First-principles data

[SevenNet-0 (machine-learned potential)] tetragonal NbSiC2 (space group P-4m2, #115): lowest zone-centre optic mode frequency (negative when imaginary) = 197.5 cm-1
[r2SCAN+rVV10] cubic thallium monotelluride (space group Pm-3m, #221): lowest principal plasma energy = 6.08 eV, α_sol (flat surface) = 30 %, plasmonic quality factor −ε1/ε2 at 532 nm = 0.00, reflectivity R(λ = 532 nm) = 9 %, luminous transmittance in daylight (10 nm film) = 87 %
[HSE06] FeCoP3S (space group P21): theoretical band-gap energy = 1.45 eV
[r2SCAN+rVV10] cubic Cs2PaTaTe6 (space group Fm-3m, #225): ΔHf = -0.84 eV atom⁻¹
[WC] ilmenite-type magnesium titanate (remark: doubtful): direction-averaged hole mass mh (harmonic mean) = 2.232 m0
[PBEsol] orthorhombic sodium nitrite (space group Imm2, #44): lowest zone-centre optic mode frequency (negative when imaginary) = 129.0 cm-1
[HSE06] LiTiVO4 (space group Imma): theoretical direct band gap = 2.24 eV
[HSE06] tetragonal CsLi2TlCl4 (space group P-4m2, #115): theoretical direct band gap = 5.02 eV
[r2SCAN+U] rhombohedral PbMnCl6 (space group R-3, #148): mass density = 3.87 g/cc, energy above the lowest-energy combination of other phases = 65 meV per atom
[PBEsol] hexagonal YGa2 (space group P6/mmm, #191): ρλ figure of merit for basal-plane transport = 13.27 10⁻¹⁶ Ω m², ρ0λ along c = 17.38 10⁻¹⁶ Ω m²
[LDA] cristobalite-type boron phosphate (space group I-4, #82): average volume per atom = 10.1 Å^3/atom [expt.: volume 10.38 Å³/atom (diffraction)]
[r²SCAN] hexagonal Na2TaNbS4 (space group P-6m2, #187): mass density = 5.24 g/cc, energy above the lowest-energy combination of other phases = 0 meV per atom, energy of cohesion = 4.95 eV atom⁻¹
[PBEsol] tetragonal NiPtZn2 (space group I4/mmm, #139): phonon-limited resistivity along the most conductive direction at 300 K = 2.59 μΩ-cm, ρ_max/ρ_min over crystal directions = 1.90, phonon-limited electrical resistivity at 77 K from the Ziman formula = 0.65 μΩ-cm, temperature coefficient of the phonon-limited resistivity at 300 K = 0.36 % per K, τ_Drude(300 K) = 29.2 fs, unscreened plasma energy ħω_p calculated with the PBEsol functional = 6.66 eV
[r2SCAN+rVV10] barium monoferrite (BaFe2S4) (space group I4/m, #87): net magnetic moment μ = 0.00 μB per atom
[r²SCAN] tetragonal Np2Cu4As5 (space group I4/mmm, #139): mass density = 9.19 g/cc, energy of cohesion = 4.08 eV atom⁻¹, electronic density of states at the Fermi level N(EF) = 0.42 per eV per atom
[r²SCAN] cubic Ni2TiIn (space group Fm-3m, #225): minimum over directions of the r2SCAN phonon-limited resistivity ρ at 300 K = 55.48 μΩ-cm, ρ_max/ρ_min over crystal directions in r2SCAN = 1, electrical resistivity due to phonon scattering at 77 K, calculated with Ziman's formula and the r2SCAN functional = 11.17 μΩ-cm, r2SCAN relative temperature coefficient of the electron-phonon resistivity, d(ln ρ)/dT, at 300 K = 0.35 % per K, Drude momentum relaxation time at T = 300 K calculated with r²SCAN = 5.7 fs, r2SCAN plasma frequency = 3.93 eV
[PBEsol] half-Heusler ScAuSn, P = 1 GPa: average volume per atom = 21.8 Å^3/atom [expt.: ScAuSn (F-43m) at ambient pressure: volume 22.04 Å³/atom (diffraction)]
[r²SCAN] CaCu2P2 (space group I4/mmm): average volume per atom = 15.5 Å^3/atom
[HSE06] monoclinic NaScTi2O6 (space group P21/m, #11): ΔHf = -3.13 eV atom⁻¹
[PBEsol] cubic YP6 (space group Pm-3m, #221): lowest zone-centre optic mode frequency (negative when imaginary) = -171.6 cm-1
[PBE] B2 MgLa (space group Pm-3m, #221), uniaxial strain ε = -1% along [001]: average volume per atom = 31.1 Å^3/atom [expt.: unstrained MgLa (Pm-3m): volume 31.17 Å³/atom (diffraction)]
[r2SCAN+rVV10] tetragonal Cs3HgH4F (space group I4/mcm, #140): mass density = 5.06 g/cc, energy above the lowest-energy combination of other phases = -6 meV per atom, energy of cohesion = 2.31 eV atom⁻¹
[r²SCAN] RhVO4 (space group I41md): high-frequency dielectric constant = 15.60, minimum optical vibrational frequency = -148 cm-1, wavenumber of the highest vibrational mode at the Brillouin zone center with TO–LO splitting = 811 cm-1, greatest of the three principal refractive indices = 4.11, largest principal value of Z*(V) = 8.49 e
[r²SCAN] monoclinic zirconium oxide phosphate (space group C2/m, #12): mass density = 3.74 g/cc, energy above the lowest-energy combination of other phases = -28 meV per atom, energy of cohesion = 6.45 eV atom⁻¹